Reported measurements

compound	unit-cell volume (lab-measured) [Å³]
Bi6Cl7 (Pnnm, 104 atoms per cell, diffraction)	3034
ZnGeP2 (chalcopyrite, I-42d, 16 atoms per cell)	320.8
CsB7H2O12 (C2/c, Z = 4, 296 K, diffraction)	1029
MnO2 (P42/mnm, Z = 2, diffraction)	55.47
H2C3Br (Pbca, 96 atoms per cell, 250 K, diffraction)	1398
Co3Ta (α cP4, Pm-3m, Z = 1)	47.05
B6O (R-3m, hexagonal axes, Z = 6)	307.5
C9H5FNO2 (P-1, 36 atoms per cell, 293 K, diffraction)	393.1
ZnSnAs2 (I-42d, Z = 4, experimental value quoted from earlier work)	400.6
Tb2SiSeO4 (Pbcm, Z = 4, 153 K, diffraction)	456.1
CrAgSe2 (R3m, hexagonal axes, Z = 3, 300 K, diffraction)	248.9
H16C4S4I5N8Cl (P21/c, Z = 2, 130 K, diffraction)	1226
Li4PuO5 (tetragonal, I4/m, 20 atoms per cell)	197.1
KEuGeS4 (P21, 14 atoms per cell, 167 K, diffraction)	354.6
CsNaSe (P4/nmm, Z = 2, diffraction)	201.4
UIr3B2 (CeCo3B2 type, P6/mmm, Z = 1)	79.41
MnS (wurtzite, P63mc, Z = 2, red form)	88.61
SrHfO3 (Pnma, Z = 4, powder, neutron diffraction)	269.7
PrSi2 (ThSi2 type, I41/amd, Z = 4)	233.8
CuAl2O4 (alloy, Fd-3m, 56 atoms per cell, powder X-ray diffraction refinement)	527.7
NaHg2 (modified AlB2 type, P6/mmm, Z = 1)	70.75
Th (fcc, Fm-3m, 4 atoms per cell, 298 K)	130.3
Na2MgAlF7 (Imm2, 44 atoms per cell, 133 K, diffraction)	513.4
RbLaSe2 (R-3m, hexagonal axes, Z = 3, 153 K, X-ray diffraction)	403.2
YFeB4 (Pbam, Z = 4, polycrystal, powder X-ray diffraction)	229.7
LuPo (Fm-3m, Z = 4, diffraction)	233.6
MnTl2GeTe4 (I-42m, Z = 2, 175 K, diffraction)	491.2
SiPd (Pnma, Z = 4, diffraction)	117.2
Cu2ZnSnS4 (tetragonal, I-4, Z = 2)	318.7
Ba2ZnSi2O7 (C2/c, Z = 4, 293 K, diffraction)	710.8
MnFeAs (Cu2Sb type, P4/nmm, 6 atoms per cell)	84.19
BaMnFeF7 (C2/c, Z = 8, 295 K, diffraction)	1088